Computed values

Ba3In2O5Se (No. 123); r²SCAN; highest polar longitudinal frequency: 721 cm-1
KAg2VO4 (No. 121), (100) face, 11.6 Å thick film; r2SCAN+D3(BJ)-ATM; surface electron affinity: 4.10 eV
Ag2SiS3 (No. 36); HSE06; volume: 21.6 Å³/atom
MgGeP (P-3m1); r²SCAN; elastic constant (C11): 106 GPa; elastic constant (C12): 53.7 GPa; elastic constant (C13): 17.8 GPa; elastic constant (C33): 152 GPa; elastic constant (C44): 23.8 GPa; elastic constant (C14): -0.6 GPa
YLuBiSbO8 (No. 5); HSE06; bulk modulus: 151 GPa
Ta2VRu3 (No. 65); r²SCAN; plasma frequency: 4.48 eV; rms Fermi velocity: 3.68 ×10⁵ m/s; resistivity times mean free path: 9.79 ×10⁻¹⁶ Ω m²; lowest plasma frequency: 2.63 eV; highest plasma frequency: 5.27 eV; resistivity times mean free path along best axis: 6.88 ×10⁻¹⁶ Ω m²
Ge7Si25 (No. 1), (110) face, outermost layer Ge2Si6, subsurface 8 Si, from the bulk band edges; HSE06; surface ionization energy: 5.13 eV
gamma-magnesium orthogermanate, +2% (001) biaxial strain, out-of-plane dimension fixed; PBEsol; lowest optical phonon at the zone centre (negative if imaginary): 182.9 cm⁻¹; mean electronic relative permittivity: 3.501; long-wavelength refractive index (mean over directions): 1.871; birefringence (extraordinary less ordinary index): -0.011 [lab value: unstrained Mg2GeO4 (Fd-3m): refractive index = 1.769 (powder, at 589 nm, grain immersion in white light)]
Au3Sb2 (No. 166); r²SCAN; permittivity at 633 nm (ε1): -33; permittivity at 633 nm (ε2): 25
Np2Ru3Si (No. 166); r²SCAN; density: 13.09 g/cm³; energy above competing phases: -58 meV/atom; cohesive energy: 5.96 eV/atom; states at Fermi level: 0.95 per eV per atom
ordered AcGa0.5Al0.5O3 (No. 11); r²SCAN; magnetic moment: 0.00 μB/atom
TiNi4Zn3 (No. 51); r²SCAN; unscreened plasma energy of free electrons: 3.51 eV; least unscreened plasma energy over polarisations: 2.45 eV; lowest plasmon: 13.96 eV; sunlight absorbed by an opaque piece: 40 %; daylight through a 10 nm film: 18 %; width of hyperbolic range: 0.00 eV
Ba3ZnP2O (No. 123); GW (G0W0 from r2SCAN); calculated smallest direct gap: 1.430 eV
Cu2C3N3H5I2 (No. 2), (-111) face, outermost layer HI, subsurface H, from the bulk band edges; HSE06; surface electron affinity: 2.35 eV
Ta6VAl (No. 200); r²SCAN; interband ε2 (3 eV): 16; interband ε2 (5 eV): 11
Cu3PSe2S2 (No. 31), N atom occupying a Se lattice site, 2a site at (0, 0.14, 0.61); r2SCAN with HSE06 band edges; transition level above valence band (0/-1): 0.06 eV; transition level below conduction band (0/-1): 1.51 eV
Li6MoN4 (No. 137), negative charge carriers (e⁻); r2SCAN + spin-orbit coupling; Seebeck coefficient at 300 K (doping 1e+18 per cm³): -641 μV/K; Seebeck coefficient at 300 K (doping 1e+19 per cm³): -443 μV/K; Seebeck coefficient at 300 K (doping 1e+20 per cm³): -250 μV/K; Seebeck coefficient at 300 K (doping 1e+21 per cm³): -89 μV/K
Sr3MoO6 (No. 14), at p = 6 GPa; r²SCAN; longest distance from O to its first shell of neighbours: 1.930 Å; change in volume: -4.529 %
ScIn2SiS2 (C2/c), at 4 GPa; LDA; density of states within about 0.4 eV of the Fermi level: 0.294 states/eV per atom
zirconium monotelluride (No. 187), dilute solid solution of strontium; r²SCAN (remark: it replaces Zr); heat of solution at saturation: 2.44 eV; change of volume: 18.6 Å³ per solute atom
Tl2CdTe2 (No. 72); r2SCAN+rVV10; density: 7.36 g/cm³; energy above competing phases: 47 meV/atom; cohesive energy: 2.57 eV/atom
Nb6Mo5Ir (No. 71); r²SCAN; elastic constant (C11): 356 GPa; elastic constant (C12): 143 GPa; elastic constant (C13): 201 GPa; elastic constant (C22): 417 GPa; elastic constant (C23): 140 GPa; elastic constant (C33): 362 GPa
Co3Ru4 (No. 166); r²SCAN; largest atomic moment: 2.20 μB; magnetisation: 1.49 T; size of the spin polarisation at Fermi level: 28 %; lead of parallel spins over the best other order: 17 meV per magnetic atom
RbTlCl3 (No. 148); r2SCAN+rVV10 shifted to the HSE06 gap; calculated onset above band gap: 0.43 eV; onset of direct absorption at 10 per μm: 2.66 eV; direct absorption at 589 nm: 0.00 per μm; efficiency of an ideal solar cell 0.5 μm thick by direct absorption: 7.7 %